Computed values

HSE06 predicts that NaCl-type SnTe (uniaxial strain ∥ [111]: +0.5%) has a calculated smallest direct gap of 0.329 eV and a median energy of the optical transitions of 1.674 eV. As measured, unstrained SnTe (NaCl type, Fm-3m) has a band gap of 0.18 eV (300 K).

HSE06 predicts that the indium gallium aluminum phosphide InGaAl2P4 (space group P-42m, tetragonal) (uniaxial strain ∥ [001]: +1.6%) has a calculated smallest direct gap of 2.275 eV, an energy relative to the unstrained cell of 2.186 meV/atom and a uniaxial stress, positive in tension of 1.418 GPa.

r2SCANh predicts that the strontium scandium silver telluride SrScAgTe3 (space group Cmcm, orthorhombic) has a calculated smallest direct gap of 1.420 eV.

optB86b-vdW predicts that In3Ga4P4As3 (space group R3m) (remark: doubtful: the gap is so narrow that the bands may be crossed or inverted) has a calculated smallest direct gap of 0.061 eV.

PBEsol predicts that AgGaGeSe4 (space group I-4, tetragonal) has a calculated smallest direct gap of 1.018 eV. In the lab, Ag0.5Ga0.5Ge0.5Se2 (alloy, I-42d) shows a band gap of 2.01 eV (UV-Vis diffuse reflectance).

HSE06+D3(BJ) gives Sn3S5Se (space group P31m, trigonal) a calculated smallest direct gap of 2.305 eV, a hole mass (harmonic mean over directions) of 0.747 m_e, a shear modulus (Hill average) of 26.86 GPa, a Young's modulus (Hill average) of 66.48 GPa, an elastic constant C11 of 140.5 GPa and an elastic constant C12 of 37.13 GPa.

evGW0@r2SCAN gives the potassium magnesium antimonide KMg4Sb3 (space group R-3m, rhombohedral) (biaxially strained by +3% in the (0001) plane, cell otherwise fixed) a calculated smallest direct gap of 1.506 eV.

HSEsol gives the (11-20) surface of YTlSeTe (space group P-6m2, hexagonal) (10.5 Å thick film) a calculated smallest direct gap of 1.998 eV.

HSE06 gives CsSbTe2 (space group R-3m) a calculated smallest direct gap of 1.675 eV.

r2SCAN0 predicts that In3Ga2BAs6 (space group P3m1, trigonal) (remark: doubtful: the run may have ended in a false, metastable or unconverged electronic or spin state) has a calculated smallest direct gap of 0.565 eV.

DD-PBE0 gives the scandium gallium nitride Sc4GaN5 (space group Immm, orthorhombic) a calculated smallest direct gap of 1.563 eV.

DSH predicts that Mg2CuInSe4 (space group I-42m) (on the lattice of Mg2CuGaSe4) has a calculated smallest direct gap of 2.745 eV.